First-principles data

We ran AM05 on cubic magnesium orthogermanate (Mg2GeO4) (space group Fd-3m, #227) and found that its m_e* is 0.31 m_e.
We ran MACE-MPA-0 (machine-learned potential) on C54 titanium disilicide (space group Fddd, #70) (+1.5% uniaxial strain along [010], other dimensions held) and found that its E_strained − E_unstrained is 2.426 meV/atom and its axial stress under uniaxial loading (tensile positive) is 3.717 GPa.
When Ba5SiO4Cl6 (C2/c) is measured, the volume is 24.78 Å³/atom (diffraction). We ran r2SCAN+rVV10 on monoclinic Ba5SiO4Cl6 (space group C2/c, #15) and found that its volume per atom is 24.4 Å³ per atom.
We ran DFT (r2SCAN) on monoclinic TiCrH4 (space group C2/m, #12) and found that its calculated density is 4.21 g/cm^3, its cohesive energy per atom is 3.11 eV/atom and its Fermi-level density of states is 0.36 per eV per atom.